DFT results

Formula, Space group, measured, Functional, Remark, Result
rhombohedral SrTe4Y3, No. 160, -, r2SCAN, -, width of the hyperbolic range of photon energy 0.00 eV; chroma C* 28; lightness L* 47; redness a* 28; yellowness b* 1; least plasma energy over polarisations 2.27 eV
CsKScBiTe4, P2/m, -, r2SCAN, -, volume 37.1 Å³ per atom
monoclinic Cs(UO2)2(C2O4)2(OH)·H2O, No. 11, -, r2SCAN+U, -, "electrons per atom (filled shells, Cs 5p) 6.0; band centre from the valence band top (filled shells, Cs 5p) -5.35 eV; electrons per atom (filled shells, U 6d) 1.7; band centre from the valence band top (filled shells, U 6d) -3.50 eV; electrons per atom (filled shells, U 5f) 2.6; band centre from the valence band top (filled shells, U 5f) -1.80 eV"
monoclinic CmB4O8, No. 15, -, r2SCAN, -, formation energy with spin-orbit coupling -2.654 eV/atom; states at Fermi level with spin-orbit coupling 0.28 per eV per atom
KHgCl3, Pm-3m, -, HSE12s, without LO-TO splitting, highest zone-center phonon 226 cm⁻¹
cubic Cu3Ta, No. 225, -, MACE-MPA-0 (machine-learned potential), without LO-TO splitting, highest zone-center phonon 196 cm⁻¹
monoclinic lead sulfite, No. 11, volume 14.77 Å³/atom (diffraction), PBEsol, -, volume 14.5 Å³ per atom
monoclinic AgGeNbO5, No. 15, -, HSE06, -, electronic permittivity 4.31; refractive index 2.08; birefringence 0.122; reflectance below the gap 0.122; electronic polarisability 13.2 Å³ per formula unit